Simulation summary

compound  space group  case  functional  remark  result  experiment
LaPtSb  P63/mmc  -  DFT-r2SCAN  -  enthalpy of formation -1.33 eV/atom  -
MgAgAu2Al2  P-3m1  -  DFT-r2SCAN  -  bulk elastic modulus 105 GPa  -
YZr2N3  P-3m1  spin-orbit: if heavy  DFT-r2SCAN  -  electrical resistivity due to phonon scattering at 300 K in the direction of highest conductivity (r²SCAN plus any spin-orbit coupling correction) 18.15 μΩ-cm; ρ_max/ρ_min over directions (r2SCAN, SOC-corrected where applicable) 1.18; phonon-limited resistivity at 77 K from the Ziman formula (r2SCAN, including any spin-orbit correction) 1.54 μΩ-cm; relative increase in electron-phonon resistivity with temperature at 300 K in r²SCAN (spin-orbit correction included, if any) 0.440 % per K; Drude relaxation time at 300 K (r2SCAN, with any spin-orbit correction) 6.7 fs; ħω_p (r2SCAN, incl. any SOC correction) 6.17 eV  -
crystalline Nb3Be/amorphous ZrO2 stack, interfacial oxygen 7 nm⁻²  -  -  r2SCAN with HSE06 band edges  a learned potential made the glass; doubtful  barrier height Φ_Bp 4.006 eV  -
Ba2ZnAs2  Cmc2_1  at T = 300 K  r2SCAN+rVV10  -  force from third-order IFCs as % of that from second-order IFCs at classical thermal displacements 20; four-phonon scattering as a percentage of all scattering of heat-carrying phonons 5; percentage of κ_lat carried by phonon coherences 6  -
Na2CoAlO4  R-3m  -  DFT-r2SCAN  -  enthalpy of formation -2.19 eV/atom  -
NiPd3  I4/mmm  -  DFT-r2SCAN  -  E_above_hull 38 meV/atom; cohesive energy E_c 4.22 eV/atom; D_calc 11.12 g/cm³  -
Rb3Na2NpF9  P-3m1  -  r2SCAN+U  -  E_above_hull 52 meV/atom; D_calc 4.39 g/cm³  -
Rb2ZrTe3O12  R-3m  -  DFT-r2SCAN  -  electron effective mass in the ab plane 0.52 m₀; electron effective mass along c 0.46 m₀  -
cubic mercuric telluride  F-43m  (001) plane strained biaxially by +2.4%, remaining dimensions unchanged  DFT-r2SCAN  -  lowest optical-branch frequency at the BZ center (negative for an imaginary mode) 87.87 cm⁻¹  -
Ti3AuC  Pm-3m  -  DFT-r2SCAN  -  reflectance at 450 nm 43 %; reflectance at 550 nm 53 %; reflectance at 633 nm 56 %; reflectance at 650 nm 55 %  -
Rb2CoS2  Ibam  -  DFT-r2SCAN  -  average cobalt spin moment with its induced spin polarisation included 2.79 μB  -
La2TiVO6  P2_1/c  -  r2SCAN+U and HSE06  -  maximum polar-mode LO frequency ω_LO 662 cm⁻¹  -
La2YCuTe5  Cmc21  -  r2SCAN+rVV10  -  bulk elastic modulus 55 GPa  -
Dy2Te4O11  C2/c  -  DFT-r2SCAN  -  electron effective mass in a direction tilted 10 degrees from the c axis 1.5 m₀; m_e*[010] 2.5 m₀; CB effective mass m_e* at 10° from the a* direction 3.9 m₀  -
MgCdSeS  R3m  -  r2SCAN and r2SCAN+rVV10  signs depend on the cell's orientation  r33 (ionic) -0.28 pm/V; r22 (ionic) -0.39 pm/V; r13 (ionic) -0.46 pm/V; r51 (ionic) -0.27 pm/V  -
Na3CrCl6  P-31c  -  r2SCAN+U  -  one-dimensional rms displacement of Na atoms at 298 K 0.163 Å; one-dimensional rms displacement of Cr atoms at 298 K 0.126 Å; one-dimensional rms displacement of Cl atoms at 298 K 0.158 Å  -
GaSiO3  P-31m  at 600 K  DFT-r2SCAN  -  force from third-order IFCs as % of that from second-order IFCs at classical thermal displacements 15; four-phonon scattering as a percentage of all scattering of heat-carrying phonons 5; percentage of κ_lat carried by phonon coherences 4  -
Hf–Zr–Al–Ba–O–N glass (20.2 at.% Hf, 9.9 at.% Zr, 4.9 at.% Al, 3 at.% Ba, 44.6 at.% O and 17.3 at.% N)  -  -  r2SCAN+rVV10  a learned potential made the glass  dielectric constant (electronic part) 4.94; zero-frequency dielectric constant 19.3  -
C9H6N3O7Tb  P-1  -  r2SCAN+rVV10  -  C11 47.6 GPa; C12 31.3 GPa; C13 21.4 GPa; C22 70.2 GPa; C23 25.0 GPa; C33 73.9 GPa  -
amorphous Co82B12Si6  -  -  DFT-r2SCAN  a learned potential made the glass  specific heat capacity in the harmonic approximation at 100 K 0.233 J/g·K; specific heat capacity in the harmonic approximation at 150 K 0.324 J/g·K; specific heat capacity in the harmonic approximation at 200 K 0.376 J/g·K; specific heat capacity in the harmonic approximation at 250 K 0.408 J/g·K; specific heat capacity in the harmonic approximation at 300 K 0.428 J/g·K; specific heat capacity in the harmonic approximation at 400 K 0.451 J/g·K  -
Ti4Si3GeTe4  I-42m  -  DFT-PBEsol  doubtful  cell length c 17.25 Å  -
KSc2NbO6  R3  -  HSE06+BSE  -  binding energy of the first direct exciton 0.896 eV; lowest optically allowed excitonic transition energy 4.389 eV; onset energy of strong light absorption (abs. coeff. 10/μm) 4.391 eV; reflectivity at 589 nm 13.96 %; refractive index at 589 nm 2.193  -
lanarkite-type dilead molybdate  -  -  DFT-r2SCAN  -  E_above_hull 0.0 meV/atom; cohesive energy E_c 4.98 eV/atom; D_calc 7.01 g/cm³; DFT+SOC formation energy -1.721 eV/atom  density 7.1 g/cm³ (single crystal), formation enthalpy -1274 kJ/mol (298.15 K, solution calorimetry)
LaRuAl3  P63/mmc  -  DFT-r2SCAN  -  G 58.6 GPa; Young's modulus 145 GPa; Poisson's ratio σ 0.24; D_calc 5.23 g/cm³; inverse volume compressibility 92.3 GPa; universal elastic anisotropy (A_U) 0.19  -
Hf2ZrC2  R-3m  -  PBEsol + SOC  -  electron–phonon mass-enhancement parameter λ 0.21; relative contribution of the three lowest phonon branches to λ 39 %; T_c 0.00 K; anisotropic superconducting transition temperature 0.00 K; renormalized Sommerfeld coefficient γ_0(1 + λ_ep) 5.4 mJ/(K² mol of formula units); sum of the spin-up and spin-down DOS at the Fermi energy 0.38 per eV per atom  -
NiPt2Te2  Ibam  (010) surface, no spin  r2SCAN+rVV10  -  electron work function 4.58 eV  -
Sr3Co/amorphous HfSiO4 stack  -  -  DFT-r2SCAN  a learned potential made the glass; this method failed a lab check: effective work function on HfO₂  effective metal work function 3.56 eV  -
BaCuIn2  Cmcm  neutral Cu vacancy, Cu-rich  DFT-r2SCAN  -  unrelaxed defect formation energy 0.45 eV; total moment difference (final − initial) 0.0 μB  -
NaLiAg4Cl6  Cmmm  -  DFT-PBEsol  -  enthalpy of formation -0.89 eV/atom  -
selenium(IV) oxide  P2_12_12_1  -  r2SCAN+rVV10  -  bulk elastic modulus 25 GPa  -
C17H17N3O  P2_1  -  r2SCAN+rVV10  -  m_e*[010] 49 m₀  -